Simulation summary

DFT (r2SCAN) run on NNa₃O₃W (Pmn2₁) finished: formation energy per atom = -1.8 eV atom⁻¹; vs expt.: formation enthalpy = -1360 kJ/mol (high-temperature calorimetry)
PBEsol run on GaN: the GaN(10−10) surface with 1 Mg and 1 O added, structure 4d61fc finished: energy difference ΔE with respect to the starting configuration = 0.57 eV
DFT (r2SCAN) run on AgAlSiTe4 (I-4) finished: magnetization M = 0.0 μ_B/atom
DFT (PBEsol) run on C₂PtRb₂ (P3̄m1), under biaxial strain of +3% in the (0001) plane finished: lowest zone-center optical phonon frequency (negative if imaginary) = 32.06 1/cm, average lattice thermal conductivity at 300 K = 4.219 W/m·K, lattice thermal conductivity perpendicular to the c axis at 300 K = 0.859 W/m·K, c-axis κ_lat at 300 K = 10.94 W/m·K, directionally averaged lattice thermal conductivity at 300 K without isotope scattering = 4.250 W/m·K